Calculated properties

Task: estimate the PET-MAD-S 1.6+D3(BJ) (machine-learned potential) result for ZnO (F-43m) (at 2 GPa).
Answer: lattice thermal conductivity (κxx + κyy + κzz)/3 at room temperature 63.66 W/(m K) and directionally averaged lattice thermal conductivity at room temperature without isotope scattering 72.98 W/(m K)
Experimentally, ZnO (wurtzite, P63mc) at ambient pressure has a thermal conductivity of 0.54 W/(cm K) (approximate value).

Q: What does PET-MAD-S 1.6 (machine-learned potential) give for ordered Sc₀.₅In₀.₅N (P4̄m2, tetragonal) (under uniaxial strain of +2.4% in the [001] direction)?
A: The lattice thermal conductivity (κxx + κyy + κzz)/3 at room temperature is 62.91 W/(m K), the lattice contribution to the thermal conductivity normal to the c axis at room temperature is 71.76 W/(m K), the lattice thermal conductivity parallel to c (300 K) is 45.22 W/(m K) and the directionally averaged lattice thermal conductivity at room temperature without isotope scattering is 63.22 W/(m K).

Q: What does PET-OMat-S (machine-learned potential) give for LiBaF₃ (Pm3̄m, cubic) (at a pressure of 4 GPa)?
A: The lattice thermal conductivity (κxx + κyy + κzz)/3 at room temperature is 3.318 W/(m K) and the directionally averaged lattice thermal conductivity at room temperature without isotope scattering is 3.336 W/(m K).

Task: estimate the PBEsol result for rhombohedral BaTiO₃ (remark: doubtful).
Answer: lattice thermal conductivity (κxx + κyy + κzz)/3 at room temperature 5.535 W/(m K), lattice thermal conductivity parallel to c (300 K) 5.227 W/(m K) and directionally averaged lattice thermal conductivity at room temperature without isotope scattering 5.555 W/(m K)
Experimentally, BaTiO3 (P4mm) has a thermal conductivity of 6.2 W/(m K) (300 K) and a thermal conductivity of 4 W/(m K) (along c, 300 K, steady state).